Calculated properties

V2O2(CN2) in P-3m1 was studied in r²SCAN, where its average V Bader charge equals 1.90 e, its average C Bader charge equals 1.79 e, its average O Bader charge equals -1.19 e and its average N Bader charge equals -1.60 e.
The (010) surface of Fe5Pd in Cmmm was studied in RPBE, where its RPBE-calculated oxygen adsorption energy ΔE_O* equals -0.677 eV.
RbKNi4Co2O12 in C2/m was studied in r2SCAN+U, where its net magnetization equals 0.00 μB/atom.
Within r²SCAN, YPt2Al2 in I4/mmm is found to have a heat of formation of -1.21 eV/atom.
A Sr vacancy in tetragonal SrSnO3 (in the growth that favours it most) was studied in r2SCAN with HSE06 band edges, where its midgap formation energy equals 2.81 eV.
Within r2SCAN+U, Rb2UBr6 in P21/c is found to have a net magnetization of 0.22 μB/atom.
a (100)-oriented CaAg3In surface in I4mm (4.1 Å film) was studied in r2SCAN+SOC (remark: doubtful), where its density of states N(E) averaged over approximately EF ± 0.2 eV equals 0.426 states/eV per atom.
Within r²SCAN, KLaPdO3 in C2/m (at 300 K) is found to have a lattice component of thermal conductivity (κl) of 3.9 W/(m·K), a lattice thermal conductivity without isotope scattering of 3.9 W/(m·K), a phonon thermal conductivity κph in grains of size 100 nm of 2.6 W/(m·K), a lattice thermal diffusivity αL of 1.7 mm²/s, a CV per unit volume of 2.22 MJ/(m³ K) and a heat-capacity-weighted anharmonic phonon linewidth as a percentage of frequency of 4.3.
Within HSE06+D3, CBi2 in P2/m is found to have a calculated band-gap energy of 0.00 eV.
Antisite S on the Ga sublattice in hexagonal Ga2S3 in P61 (site 6a at 0.02 0.36 0.66) was studied in r2SCAN with HSE06 band edges, where its zero-phonon transition energy for electron capture by the q = 0 defect equals 1.89 eV, its reorganization energy for electron capture by the q = 0 defect equals 0.63 eV, its avg. phonon energy (e⁻ capture at q = 0) equals 31 meV, its Huang–Rhys factor S (lower bound, electron capture, q = 0) equals 20.1, its classical activation energy for non-radiative electron capture by a centre of charge 0 equals 0.64 eV and its emission peak energy for radiative electron capture in charge state 0 equals 1.27 eV.
Within r²SCAN, Cu2O in Fm-3m (no spin) is found to have an average volume per atom of 11.0 Å³ per atom. In the lab, Cu2O (Pn-3m) shows a volume of 12.97 Å³/atom (diffraction).
Within RPA@r2SCAN, PtTe in R3m is found to have a heat of formation of -0.25 eV/atom.
Within r2SCAN + SOC, BaAgAsS4 in I-4 is found to have an energy separation of the spin-split valence bands of 0.00 meV and a magnitude of the conduction-band spin splitting of 8 meV.
TaRhGa2 in P4/mmm was studied in r²SCAN, where its 5d orbital population per Ta atom (occupied states) equals 4.1, its occupied Ta 5d band center relative to the Fermi level equals -2.64 eV, its 4d orbital population per Rh atom (occupied states) equals 8.4, its occupied Rh 4d band center relative to the Fermi level equals -3.04 eV, its 4s orbital population per Ga atom (occupied states) equals 1.0 and its occupied Ga 4s band center relative to the Fermi level equals -7.87 eV.
Within HSE, SrTcO3 in Cmc21 is found to have a net magnetization of 0.00 μB/atom.
Within the study of doping limits (r2SCAN, against HSE06's band edges), Mg2Au3TaO6 in C2/m is found to have a Fermi-level limit for hole doping, measured upward from the top of the valence band of -1.26 eV and an n-type doping limit below the CBM of 1.49 eV.
CaBe2Ge2-type SrPd2Sb2 was studied in r²SCAN, where its DOS at EF equals 0.41 per eV per atom.
Within r²SCAN, Zr6NiP2 in P-62m is found to have a reflectance (λ = 450 nm) of 51 %, a reflectance (λ = 550 nm) of 55 %, a reflectance (λ = 633 nm) of 53 % and a reflectance (λ = 650 nm) of 53 %.
Interstitial F in Ag2PO3F in C2/c was studied in HSE (remark: further charges may be stable), where its (0/-1) defect level above the top of the valence band equals 0.79 eV and its (0/-1) defect level below the bottom of the conduction band equals 1.89 eV.
Within r2SCAN+U, KMnGa2(PO4)3·2H2O in C2/c is found to have a formation energy relative to the convex hull of 0.0 meV/atom and a theoretical density of 3.17 g/cm^3.
SrNiGe2 in Cmcm was studied in r²SCAN, where its CIELAB lightness equals 70, its CIELAB red-green coordinate a* equals 5, its CIELAB yellow-blue coordinate b* equals 3 and its C* (CIELAB color) equals 6.
Within r²SCAN, ZnGeO3 in Pnma is found to have an αV/3 at 100 K of 3.3 ppm/°C, an αV/3 at 200 K of 6.4 ppm/°C, an αV/3 at 300 K of 8.2 ppm/°C, an αV/3 at 400 K of 9.1 ppm/°C, an αV/3 at 500 K of 9.6 ppm/°C and an αV/3 at 700 K of 10.1 ppm/°C.
Within HSE06 + SOC, p-type transport in BiGa2S4 in P4/nnc is found to have a 900 K Seebeck coefficient when doped to 1e+18 carriers per cubic centimeter of 766 uV/K, a 900 K Seebeck coefficient when doped to 1e+19 carriers per cubic centimeter of 568 uV/K, a 900 K Seebeck coefficient when doped to 1e+20 carriers per cubic centimeter of 370 uV/K and a 900 K Seebeck coefficient when doped to 1e+21 carriers per cubic centimeter of 174 uV/K.
Within r2SCAN+rVV10, MnGeO2 in Cmc21 is found to have a highest spin magnetic moment among all atomic sites of 4.375 Bohr magnetons.
Interstitial O in Pb3GeO5 in P21 was studied in r2SCAN with HSE06 band edges (remark: further charges may be stable), where its N_unpaired (q = +2) equals 0.00, its N_unpaired (q = +1) equals 1, its N_unpaired (q = 0) equals 0.00 and its N_unpaired (q = -2) equals 0.00.
ScTeS in Cmcm was studied in r2SCAN+rVV10, where its bulk modulus B0 equals 53 GPa.
SrPt6Al12 in R-3m was studied in r²SCAN (remark: metallic, and in good metals electrons carry most of the heat), where its K/G equals 1.81, its longitudinal wave speed cL equals 5.14 km/s, its shear wave velocity equals 2.90 km/s, its average sound speed v_avg equals 3.23 km/s, its Debye temperature equals 372 K and its minimum phonon thermal conductivity equals 0.91 W/(m·K).
Within r2SCAN+rVV10, BaCa5Te6 in C2/m is found to have a hole effective mass along [101] of 0.59 m_0, a m*h,b of 0.63 m_0 and a hole effective mass along [10−1] of 0.65 m_0.
PSeCl in C2/m was studied in r2SCAN+rVV10 shifted to the HSE06 gap, where its refractive index in the long-wavelength limit equals 2.30, its high-frequency relative permittivity equals 5.28, its RI at 589 nm equals 2.44, its birefringence in the long-wavelength limit equals 0.461, its Δn at 589 nm equals 0.562 and its direct optical absorption onset E_onset at 1 μm⁻¹ equals 3.00 eV.
Within MACE-MPA-0 (machine-learned potential), Nb3Rh in Fm-3m is found to have a lowest optical phonon frequency at Γ (imaginary shown as negative) of 155.3 cm^-1.
Sn6S3Te2Se in Cm was studied in r²SCAN (remark: doubtful: the gap is so narrow that the bands may be inverted), where its hole effective mass (harmonic mean over directions) equals 0.100 m_0.
cinnabar (HgS) in P3121 was studied in r2SCAN+rVV10, where its net magnetization equals 0.00 μB/atom.